DFT results

At the r²SCAN+U level, epsilon-titanium monoxide shows a shear modulus of 134 GPa, a Young's modulus of 326 GPa, a Poisson ratio of 0.22, a density of 5.06 g/cm³, a hydrostatic bulk modulus of 191 GPa and a universal anisotropy index of 0.02. When TiO (cubic NaCl type, Fm-3m) is measured, the density is 4.88 g/cm³.
According to r²SCAN+rVV10, SrB2O4 (strontium metaborate) (Pbcn, No. 60) has a shear modulus of 40 GPa and a Young's modulus of 103 GPa.
At the DFT (r2SCAN) level, H-type La2Si2O7 (P-1) shows a shear modulus of 45.4 GPa, a Young's modulus of 121 GPa, a Poisson ratio of 0.34, a density of 4.97 g/cm³, a hydrostatic bulk modulus of 123 GPa and a universal anisotropy index of 0.69. Experiment gives La2Si2O7 (monoclinic, P21/c) a density of 4.85 g/cm³.
At the DFT (r2SCAN) level, C40 tantalum disilicide (P6222, No. 180) shows a shear modulus of 156 GPa, a Young's modulus of 371 GPa, a Poisson ratio of 0.19, a density of 9.11 g/cm³, a hydrostatic bulk modulus of 195 GPa and a universal anisotropy index of 0.05. In experiments on it, the shear modulus is 151 GPa (295 K, resonant ultrasound spectroscopy), the Young's modulus is 337 GPa (293 K), the Poisson's ratio is 0.19 (295 K, resonant ultrasound spectroscopy), the density is 9.1 g/cm³ (ceramic, 298 K) and the bulk modulus is 192.5 GPa (295 K, resonant ultrasound spectroscopy).
At the DFT (r2SCAN) level, TiRhAs (Pnma, No. 62) shows a shear modulus of 82 GPa and a Young's modulus of 216 GPa.
According to DFT (r2SCAN), Ba3Pd2Pt7 (R-3m, No. 166) has a shear modulus of 49.3 GPa, a Young's modulus of 131 GPa, a Poisson ratio of 0.33, a density of 13.6 g/cm³, a hydrostatic bulk modulus of 128 GPa and a universal anisotropy index of 0.11.
According to DFT (r2SCAN), HfZr2Ni2Pd2As4 (Pm, No. 6) has a shear modulus of 62.1 GPa, a Young's modulus of 162 GPa, a Poisson ratio of 0.31, a density of 8.74 g/cm³, a hydrostatic bulk modulus of 138 GPa and a universal anisotropy index of 0.11.
According to DFT (r2SCAN), Sc3FeB7 (Cmcm, No. 63) has a shear modulus of 194 GPa, a Young's modulus of 440 GPa, a Poisson ratio of 0.13, a density of 4.15 g/cm³, a hydrostatic bulk modulus of 200 GPa and a universal anisotropy index of 0.05.
According to r²SCAN+U, Co2Ge3O8 (C2/m, No. 12) has a shear modulus of 59.6 GPa, a Young's modulus of 160 GPa, a Poisson ratio of 0.34, a density of 5.66 g/cm³, a hydrostatic bulk modulus of 164 GPa and a universal anisotropy index of 3.2. When Co2Ge3O8 (ordered spinel, P4332) is measured, the density is 5.51 g/cm³ (X-ray density).
At the r²SCAN+rVV10 level, C4H7KO6 (Cc, No. 9) shows a shear modulus of 12.1 GPa, a Young's modulus of 31.9 GPa, a Poisson ratio of 0.32, a density of 1.83 g/cm³, a hydrostatic bulk modulus of 25.9 GPa and a universal anisotropy index of 2.9.
At the DFT (r2SCAN) level, LaMg2H7 (P41212) shows a shear modulus of 47.9 GPa, a Young's modulus of 116 GPa, a Poisson ratio of 0.21, a density of 3.38 g/cm³, a hydrostatic bulk modulus of 67.3 GPa and a universal anisotropy index of 0.14. As measured, it has a density of 3.349 g/cm³.
At the DFT (r2SCAN) level, TaPdPt4 (C2/m, No. 12) shows a shear modulus of 93.1 GPa, a Young's modulus of 249 GPa, a Poisson ratio of 0.34, a density of 19.1 g/cm³, a hydrostatic bulk modulus of 258 GPa and a universal anisotropy index of 0.60.
At the DFT (r2SCAN) level, La2VIr3P4 (P-4m2, No. 115) shows a shear modulus of 77.2 GPa, a Young's modulus of 199 GPa, a Poisson ratio of 0.29, a density of 9.86 g/cm³, a hydrostatic bulk modulus of 158 GPa and a universal anisotropy index of 0.05.
According to r²SCAN+rVV10, Au(O2)F (C2221, No. 20) has a shear modulus of 15.2 GPa, a Young's modulus of 41.0 GPa, a Poisson ratio of 0.35, a density of 7.65 g/cm³, a hydrostatic bulk modulus of 38.3 GPa and a universal anisotropy index of 7.8.
At the r²SCAN+U level, CuCoO2 (I213) shows a shear modulus of 15 GPa and a Young's modulus of 43 GPa.
According to DFT (r2SCAN), CrFeNi6 (P4/mmm, No. 123) has a shear modulus of 99.8 GPa, a Young's modulus of 256 GPa, a Poisson ratio of 0.28, a density of 8.70 g/cm³, a hydrostatic bulk modulus of 195 GPa and a universal anisotropy index of 1.3.
According to r²SCAN+rVV10, PtRh2Te6 (P-31m, No. 162) has a shear modulus of 28.2 GPa, a Young's modulus of 73.0 GPa, a Poisson ratio of 0.30, a density of 8.84 g/cm³, a hydrostatic bulk modulus of 55.0 GPa and a universal anisotropy index of 0.67.
At the DFT (r2SCAN) level, YMnC2 (Cmcm, No. 63) shows a shear modulus of 118 GPa and a Young's modulus of 289 GPa.
According to DFT (r2SCAN), Y2AuSe (Cmcm, No. 63) has a shear modulus of 38.9 GPa, a Young's modulus of 101 GPa, a Poisson ratio of 0.30, a density of 7.80 g/cm³, a hydrostatic bulk modulus of 84.2 GPa and a universal anisotropy index of 1.6.
At the DFT (PBEsol) level, Cr2B (dichromium boride) (Fddd, No. 70) shows a shear modulus of 198 GPa and a Young's modulus of 492 GPa.
According to DFT (r2SCAN), Ba2Au3InAl4 (P-4m2, No. 115) has a shear modulus of 31.2 GPa, a Young's modulus of 81.2 GPa, a Poisson ratio of 0.30, a density of 7.73 g/cm³, a hydrostatic bulk modulus of 68.9 GPa and a universal anisotropy index of 0.54.
At the DFT (r2SCAN) level, CaAg2GeF8 (P2/m, No. 10) shows a shear modulus of 12.6 GPa, a Young's modulus of 33.5 GPa, a Poisson ratio of 0.32, a density of 4.51 g/cm³, a hydrostatic bulk modulus of 23.6 GPa and a universal anisotropy index of 2.8.
At the DFT (r2SCAN) level, Ti2Rh (I4/mmm) shows a shear modulus of 90.8 GPa, a Young's modulus of 232 GPa, a Poisson ratio of 0.28, a density of 7.23 g/cm³, a hydrostatic bulk modulus of 173 GPa and a universal anisotropy index of 0.11. When Ti2Rh (phase not stated) is measured, the density is 6.76 g/cm³.
According to DFT (r2SCAN), WGe2 (I4/mmm) has a shear modulus of 156 GPa, a Young's modulus of 368 GPa, a Poisson ratio of 0.18, a density of 12.1 g/cm³, a hydrostatic bulk modulus of 191 GPa and a universal anisotropy index of 0.10. Measurements on it find a density of 12.1 g/cm³ (MoSi2 type, X-ray density, Ge-rich limit of homogeneity range, X-ray powder diffraction).
At the DFT (r2SCAN) level, Hf4InAlC2 (P-6m2, No. 187) shows a shear modulus of 107 GPa, a Young's modulus of 257 GPa, a Poisson ratio of 0.20, a density of 10.7 g/cm³, a hydrostatic bulk modulus of 142 GPa and a universal anisotropy index of 0.03.
According to DFT (r2SCAN), FeNi5Cu2 (I4/mmm, No. 139) has a shear modulus of 88.8 GPa, a Young's modulus of 232 GPa, a Poisson ratio of 0.31, a density of 9.08 g/cm³, a hydrostatic bulk modulus of 199 GPa and a universal anisotropy index of 1.2.
At the DFT (r2SCAN) level, Sc6Mg5Ga (Cmmm, No. 65) shows a shear modulus of 32.0 GPa, a Young's modulus of 80.6 GPa, a Poisson ratio of 0.26, a density of 2.86 g/cm³, a hydrostatic bulk modulus of 55.9 GPa and a universal anisotropy index of 4.5.
At the DFT (r2SCAN) level, Mg3MnH7 (P63/mmc) shows a shear modulus of 54.4 GPa, a Young's modulus of 129 GPa, a Poisson ratio of 0.19, a density of 2.35 g/cm³, a hydrostatic bulk modulus of 67.8 GPa and a universal anisotropy index of 0.12. Measurements on Mg3MnH7 (P63/mmc) find a density of 2.3 g/cm³.
According to r²SCAN+rVV10, kesterite copper zinc germanium sulfide has a shear modulus of 37 GPa and a Young's modulus of 98 GPa.
According to DFT (PBEsol), Nb2RuB2 (P4/mnc, No. 128) has a shear modulus of 160 GPa and a Young's modulus of 404 GPa.
According to DFT (r2SCAN), Ta4Nb4Mo (I4/mmm, No. 139) has a shear modulus of 49.7 GPa, a Young's modulus of 138 GPa, a Poisson ratio of 0.38, a density of 12.4 g/cm³, a hydrostatic bulk modulus of 197 GPa and a universal anisotropy index of 0.77.
At the r²SCAN+rVV10 level, rock-salt sodium iodide shows a shear modulus of 11.0 GPa, a Young's modulus of 27.7 GPa, a Poisson ratio of 0.26, a density of 3.80 g/cm³, a hydrostatic bulk modulus of 18.9 GPa and a universal anisotropy index of 0.57. When it is measured, the shear modulus is 8.5 GPa (cubic, 293 K, polycrystal average from single-crystal data), the Young's modulus is 22 GPa, the Poisson's ratio is 0.271 (rock salt, single crystal, 295 K, Hill average of single-crystal constants, ultrasonic pulse), the density is 3.67 g/cm³ and the bulk modulus is 15.1 GPa (NaCl structure, 298 K, adiabatic).